DFT results

With r2SCAN, we obtain for FeGaGe2 in P4/nmm, #129 a maximum local moment m_max of 2.13 μB, a μ_0M_s of 0.00 T, a magnitude of the spin polarisation of the Fermi-level density of states of 0.00 % and an energy by which FM order is favored over the best competing order of -28 meV per magnetic atom. Calculations on Mn2NiPdAl4 in Pmmm, #47 (under biaxial strain of +3% in the (001) plane) with PBEsol+DMFT yield a long-time d-shell moment in the paramagnet (maximum over sites) of 2.357 μB and a largest unscreened (instantaneous) d-shell local moment of 2.834 μB. Calculations on ZnBe2Cl6 in C2/c with HSE06 yield a theoretical minimum direct energy gap of 6.58 eV and a theoretical SOC-corrected band gap of 6.53 eV. Calculations on SrRhAlSi2 in I-4m2, #119 with r2SCAN yield a G-modulus of 62.6 GPa, an elastic modulus of 156 GPa, a Poisson ratio of 0.24, a calculated density of 5.02 g cm⁻³, a bulk modulus of 101 GPa and an AU of 0.15. With r2SCAN, we obtain for TiPd12Au3 in P4/mmm, #123 a bulk modulus B of 179 GPa. With LDA, we obtain for KLaO2 in P6_3/mmc, #194 a hole eff. mass (directional harmonic avg.) of 1.617 m₀, an arithmetic mean of the Voigt and Reuss shear moduli of 35.59 GPa, an aggregate Young's modulus Y (VRH) of 92.60 GPa, a second-order elastic constant C11 of 173.6 GPa and a second-order elastic constant C12 of 66.89 GPa. With r2SCAN with HSE06 band edges, we obtain for Cl on O's site in hexagonal Y2O2S in P-3m1 (in the growth that favours it most) a formation energy with the Fermi level at midgap of 0.90 eV. Calculations on Cu5Ga3 in Cmcm with r2SCAN yield a mean atomic volume of 12.7 A^3/atom. With r2SCAN+rVV10 shifted to the HSE06 gap, we obtain for K2AuBr7 in I4/mmm, #139 a theoretical absorption onset relative to the band gap of 0.17 eV, a direct optical absorption onset E_onset at 10 μm⁻¹ of 2.00 eV, an α_dir(589 nm) of 13 per μm and an ideal solar cell efficiency for a 0.5 μm thick absorber with direct absorption only of 21.8 %. With r2SCAN, we obtain for CuAuSn6 in C2/m, #12 an E_form of 0.06 eV atom⁻¹. Calculations on Ba4NbAs4 in P4_2/nmc, #137 with r2SCAN+rVV10 yield a ħω_p of 0.94 eV, a root-mean-square Fermi velocity of 1.78 ×10⁵ m/s, a ρ·λ of 109 ×10⁻¹⁶ Ω m², an ωp,min of 0.93 eV, a maximum plasma frequency of 0.94 eV and a product of resistivity and electron mean free path along the most favourable axis of 108 ×10⁻¹⁶ Ω m². With r2SCAN+U, we obtain for Na2AgMnF8 in Cmmm a CBM effective mass of 12.00 m₀. With r2SCAN, we obtain for L12 CrPt3 an average DOS within approximately ±0.4 eV of the Fermi level of 1.057 states/eV per atom, a spin polarisation in the vicinity of the Fermi level of 50.98 % and a maximum local spin moment of 3.151 μB. Measurements on CrPt3 (Pm-3m) find an ordered moment of 2.88 μB (for Cr, polarized neutron diffraction). Calculations on Ti2RuNiGe2 in Pmn2_1, #31 with PET-OMat-S (machine-learned potential) yield an E_form of -0.61 eV atom⁻¹. Calculations on KBr2Cl6 in C2/c, #15 with r2SCAN+rVV10 yield a ħω_p of 0.98 eV, a root-mean-square Fermi velocity of 1.52 ×10⁵ m/s, a ρ·λ of 86.1 ×10⁻¹⁶ Ω m², an ωp,min of 0.73 eV, a maximum plasma frequency of 1.09 eV and a product of resistivity and electron mean free path along the most favourable axis of 72.2 ×10⁻¹⁶ Ω m². Calculations on ScMn6As4 in P-6m2 with r2SCAN yield an average Bader volume of Sc of 11.8 Å³, an average Bader volume of Mn of 12.7 Å³ and an average Bader volume of As of 22.6 Å³.